Calculated properties

## VNbB<sub>8</sub> (C2/m), at 12 GPa
HSE06 results
volume per atom: 8.0 A^3/atom

## Nb<sub>3</sub>TaLi<sub>4</sub>O<sub>12</sub> (R3)
r2SCAN results
elastic stiffness C15: -0.3 GPa

## Al<sub>13</sub>Au<sub>9</sub>Y<sub>4</sub> (P-6m2)
r2SCAN results
energy width ΔE of the hyperbolic window: 0.00 eV
⟨ε<sub>2</sub>^inter⟩ (800–2500 nm): 46

## monoclinic double perovskite NbInSr<sub>2</sub>O<sub>6</sub>, Sr<sub>In</sub> defect
r2SCAN with HSE06 band edges results
remark: further charges may be stable
trap level E<sub>t</sub> − E<sub>v</sub> (−/0): 1.06 eV
trap depth E<sub>c</sub> − E<sub>t</sub> (−/0): 4.21 eV

## ilmenite magnesium titanium trioxide, V<sub>Ti</sub> defect
r2SCAN with HSE06 band edges results
number of unpaired electrons in the +4 charge state: 0.00
number of unpaired electrons in the +3 charge state: 1
number of unpaired electrons in the +2 charge state: 0.00
number of unpaired electrons in the +1 charge state: 1
number of unpaired electrons in the 0 charge state: 0.00
number of unpaired electrons in the -3 charge state: 1

## hexagonal CaTa<sub>4</sub>O<sub>11</sub> (11-20) contacted by hexagonal Ho (0001)
r2SCAN+rVV10 with HSE06 band edges results
remark: this method failed a lab check: a barrier's change between two metals on one substrate; 4f levels left out
barrier height Φ<sub>Bn</sub>: 0.56 eV
barrier height Φ<sub>Bp</sub>: 4.39 eV

## NbVF6 (P-1)
r2SCAN+U results
elastic stiffness C24: 19.8 GPa
elastic stiffness C25: -3.1 GPa
elastic stiffness C26: -4.5 GPa
elastic stiffness C34: -4.0 GPa
elastic stiffness C35: -2.7 GPa
elastic stiffness C36: -1.4 GPa

## Ga<sub>3</sub>Li<sub>4</sub>Si<sub>3</sub>O<sub>12</sub>Br sodalite
r2SCAN results
effective mass of electrons: 0.50 m₀

## AgV<sub>3</sub> (Cmmm)
r2SCAN results
remark: With all its spins parallel, the crystal lies 2.5 meV per spin above this order in r2SCAN, which is far less than in the model. So its spins don't follow the model, and none of these values can be relied on
asymptotic Curie temperature: -212 K

## ordered GeTe<sub>0.5</sub>Se<sub>0.5</sub> (R3m), at 300 kelvin
r2SCAN+rVV10 results
lattice heat conductivity: 2.9 W/(m K)
phonon thermal conductivity of the isotopically pure crystal: 3.0 W/(m K)
lattice thermal conductivity κ<sub>L</sub> for 100 nm grains: 2.2 W/(m K)
lattice thermal diffusivity: 1.9 mm²/s
isochoric heat capacity Cv: 1.50 MJ/(m³ K)
heat-capacity-weighted anharmonic linewidth-to-frequency ratio in percent: 1.8
lab value: GeTe0.5Se0.5 (alloy, R3m): thermal conductivity 1 W/(m K) (300 K, less the electrons' part)

## NpNa<sub>2</sub>O<sub>3</sub> (C2/m)
r2SCAN results
effective mass of electrons: 23.00 m₀

## AlB2-type NbB2 (P6/mmm)
PET-OMAD-S (machine-learned potential) results
volume per atom: 9.1 A^3/atom

## β-strontium carbodiimide, V<sub>N</sub> defect
DD-RSH-CAM results
trap level E<sub>t</sub> − E<sub>v</sub> (0/+): 4.98 eV
trap depth E<sub>c</sub> − E<sub>t</sub> (0/+): 0.99 eV
trap level E<sub>t</sub> − E<sub>v</sub> (−/0): 5.68 eV
trap depth E<sub>c</sub> − E<sub>t</sub> (−/0): 0.29 eV

## nickel(II) hexacyanoplatinate(IV) (NiPt(CN)<sub>6</sub>) (Fm-3m), at 300 kelvin
r2SCAN results
size of cubic forces relative to harmonic forces in per cent for classical thermal motion: 13

## Co<sub>2</sub>Pr<sub>2</sub>SiC (Immm)
r2SCAN results
D(E<sub>F</sub>): 0.38 per eV per atom

## (100) GaFe<sub>6</sub>Ti<sub>5</sub> surface (Cmmm), spin polarisation off
r2SCAN results
surface energy per unit area: 2.87 J m⁻²